| Formula | Space group | System | Functional | Remark | Result | measured |
|---|---|---|---|---|---|---|
| BaMn2F6 | P-31m | spins up-up-down | PBEsol+SOC | - | largest spin moment on one atom 4.548 μB; largest orbital moment on one atom, in size 0.000 μB; energy relative to the parallel start -0.130 meV per Mn atom | - |
| Tl₄MnSnF₁₂ | R3̄m, #166 | - | DFT-r2SCAN | - | largest spin moment on one atom 2.771 μB | - |
| NaGdO₂ | R3̄m, #166 | - | DFT-r2SCAN | - | largest spin moment on one atom 6.749 μB | - |
| Cd₂FeHgTe₄ | Pmm2, #25 | +2.25% strain along [010], no Poisson relaxation | DFT-HSE06 | - | largest spin moment on one atom 3.651 μB; energy relative to the unstrained cell 3.417 meV/atom; uniaxial stress, positive in tension 1.419 GPa | - |
| (110)-oriented Cs₂TlRuF₆ surface | Fm3̄m, #225 | film thickness 9.8 Å | r²SCAN+D3(BJ)-ATM | - | largest spin moment on one atom 0.716 μB | - |
| Sr₂MnTeO₆ | Fm3̄m, #225 | - | SCAN | not the ground state | largest spin moment on one atom 2.026 μB | - |
| TlMnF₆ | R3̄, #148 | constrained to the TlCoF₆ lattice | DFT-HSE06 | doubtful: the result may owe much to the strain of another method's geometry | largest spin moment on one atom 2.802 μB | - |
| thortveitite-type Co₂As₂O₇ | - | - | PBEsol+U+SOC | - | largest spin moment on one atom 2.752 μB; largest orbital moment on one atom, in size 0.179 μB | - |
| BaCoF₆ | R3̄m, #166 | - | mBEEF | - | largest spin moment on one atom 3.400 μB | - |
| V₃Ru₂Fe₂ | C2/m, #12 | parallel spin alignment | DFT-HSE06 | - | largest spin moment on one atom 2.918 μB | - |
| Ba₂RuBiO₆ | Fm3̄m, #225 | - | DFT-HSE06 | not the ground state | largest spin moment on one atom 2.201 μB | - |
| TiZrVS₆ | P3m1, #156 | constrained to the HfZrVS₆ lattice | DFT-HSE06 | - | largest spin moment on one atom 1.189 μB | - |
| Cs₂MnCdBr₆ | P3̄m1, #164 | periodic 1/1 multilayer | DFT-HSE06 | - | largest spin moment on one atom 4.667 μB | - |
| FeB | Pnma, #62 | parallel spin alignment | DFT-PBEsol | - | largest spin moment on one atom 1.165 μB; density of states within about 0.4 eV of the Fermi level 0.806 states/eV per atom; spin polarisation near the Fermi level -67.07 % | FeB (Pnma): ordered moment 1.1 μB (for Fe, 4 K, magnetisation) |
| PtNO₂F₆ | Cmmm, #65 | external pressure of 1 GPa | HISS | - | largest spin moment on one atom 0.554 μB | - |
| VHfS4 | I-4 | - | DFT-r2SCAN | - | largest spin moment on one atom 1.026 μB | - |
| Cu₂MnSiSSe₃ | Cm, #8 | - | PBEsol+U+SOC | - | largest spin moment on one atom 4.537 μB; largest orbital moment on one atom, in size 0.002 μB | - |
| AgCrP₂S₆ | P2/c, #13 | uniaxial strain ∥ [001]: +2.4% | r²SCAN+rVV10 | not the ground state | largest spin moment on one atom 3.048 μB; energy relative to the unstrained cell 3.427 meV/atom; uniaxial stress, positive in tension 2.323 GPa | - |
| 2H-VTe₂ | - | - | BEEF-vdW | - | largest spin moment on one atom 1.070 μB | - |
| GeCu₂O₄ | Fddd, #70 | - | DFT-PBEsol | doubtful: it relaxed to a cell whose proportions differ from the given one's by over 8% | largest spin moment on one atom 0.562 μB | GeCu2O4 (I41/amd): ordered moment 0.89 μB (for Cu, 2 K, neutron powder diffraction) |
| MnZn₂O₃ | Cc, #9 | - | DFT-r2SCAN | - | largest spin moment on one atom 4.115 μB | - |
| TaMnSe₅ | P2₁/m, #11 | - | HSE12s | not the ground state | largest spin moment on one atom 4.248 μB | - |
| (110)-oriented SrReF₆ surface | Fm3̄m, #225 | film thickness 9.2 Å | DFT-PBEsol | - | largest spin moment on one atom 1.580 μB | - |
| NiWF6 | R-3 | - | rev-vdW-DF2 | - | largest spin moment on one atom 1.378 μB | - |